tetragonal BaTc$_{2}$P$_{2}$ [I4/mmm, #139] by r²SCAN (remark: the magnetic order is undecided) => magnetic moment 0.1 μ_B/atom
rhombohedral Na$_{3}$TcCl$_{6}$ [R$\bar{3}$, #148] by r²SCAN (remark: the magnetic order is undecided) => highest magnetic moment on any atom 1.45 μ_B, magnetization 0.00 T, energy of the lowest non-ferromagnetic order relative to the ferromagnetic state -1 meV per magnetic atom
orthorhombic Ba$_{3}$Rh$_{7}$B$_{6}$ [F222, #22] by r²SCAN => ρ 8.13 g/cm³, atomization energy per atom 5.59 eV per atom, density of states at the Fermi level 0.359 per eV per atom
rhombohedral La$_{2}$NH [R$\bar{3}$m, #166] by r²SCAN => magnetic moment 0.0 μ_B/atom
CdMgSSe [P3m1] by GGA-PBEsol => lowest q = 0 optical phonon frequency ν$_{opt}$ (minus sign if imaginary) 47.72 cm^-1, lattice thermal conductivity (κ$_{xx}$ + κ$_{yy}$ + κ$_{zz}$)/3 at 300 K 9.163 W/m-K, 300 K lattice thermal conductivity (LTC) transverse to the c axis 9.372 W/m-K, phonon thermal conductivity along the c-axis at 300 K 8.744 W/m-K, direction-averaged lattice contribution to the thermal conductivity at 300 K with every element isotopically pure 9.427 W/m-K
rhombohedral Tl$_{2}$SnTe$_{2}$ [R$\bar{3}$m, #166] by r²SCAN+rVV10 => ρ 7.78 g/cm³, signed distance to the hull of all other phases (positive above) 20 meV per atom, atomization energy per atom 2.94 eV per atom
monoclinic Ho$_{2}$O$_{3}$ (holmium(III) oxide) [C2/m, #12] by r²SCAN => volume per atom 13 Å^3/atom; vs measured: Ho2O3 (Ia-3): volume 14.91 Å³/atom (diffraction)
rhombohedral Li$_{2}$MnTeO$_{6}$ [R$\bar{3}$, #148] by r²SCAN => E$_{form}$ -1.8 eV per atom
NaLiSi2C4 [P3m1] by r²SCAN+rVV10 => theoretical E$_{gap}$ 1.7 eV
orthorhombic LiN [Immm, #71] by r²SCAN => ρ 1.91 g/cm³, signed distance to the hull of all other phases (positive above) -40 meV per atom, density of states at the Fermi level 0.18 per eV per atom
monoclinic Cs$_{2}$Pt$_{3}$Po$_{4}$ [C2/m, #12] by r²SCAN+rVV10 => volume per atom 35 Å^3/atom
AlBN2 [P-4m2], +3% shear strain between [001] and [100] by r²SCAN => electron effective mass 0.42 m_e
ZrAs2 [Pnma] by r²SCAN => bulk resistivity at room temperature 55 micro-ohm cm
NaTh7 [Fm-3m] by r²SCAN+rVV10 => ρ 11.04 g/cm³, signed distance to the hull of all other phases (positive above) 187 meV per atom, atomization energy per atom 5.51 eV per atom, density of states at the Fermi level 1.25 per eV per atom
hexagonal CsAuTe [P$\bar{6}$m2, #187] by r²SCAN+rVV10 => magnetic moment 0.0 μ_B/atom
hexagonal LaPt$_{3}$Ge$_{2}$ [P6/mmm, #191] by r²SCAN => magnetic moment 0.0 μ_B/atom
Li2Mg2S3 [R-3m] by r²SCAN => ρ 2.29 g/cm³, signed distance to the hull of all other phases (positive above) 21 meV per atom, atomization energy per atom 3.79 eV per atom
monoclinic CrPS$_{4}$ (chromium thiophosphate) [C2/m, #12] by GGA-PBE => volume per atom 24 Å^3/atom; vs measured: CrPS4 (C2): volume 20.16 Å³/atom (diffraction)
orthorhombic Sr$_{2}$Mg$_{2}$In [Immm, #71] by GGA-PBEsol => volume per atom 32 Å^3/atom
Ta-doped WSe$_{2}$ (10^18 cm⁻³) grown at 1000 °C with an anion share of 0.1 by VASP (PBEsol with hybrid band edges) => log₁₀ of the hole density in cm⁻³ 17.27, thermal ionisation energy of the acceptor 0.158 eV, supersaturation in energy terms -1.31 eV
monoclinic Mn$_{2}$FeSn$_{2}$ [C2/m, #12] by r²SCAN => ρ 7.39 g/cm³, atomization energy per atom 3.52 eV per atom, density of states at the Fermi level 0.627 per eV per atom
orthorhombic TiTaNb$_{3}$Os$_{3}$ [Pmma, #51] by r²SCAN => magnetic moment 0.0 μ_B/atom
rock-salt BaS [Fm-3m], -0.5% biaxial strain in the (001) plane by HSE => theoretical E$_{gap}$ 3.1 eV; vs measured: unstrained BaS (NaCl type, Fm-3m): band gap 3.81 eV (single crystal, 2 K, indirect, X conduction band to Γ valence band)
trigonal SiC (silicon carbide) [P3m1, #156], -1.5% isotropic strain within the (0001) plane by PBE0@PBE => theoretical E$_{gap}$ 1.8 eV; vs measured: unstrained SiC (2H, P63mc): band gap 3.2 eV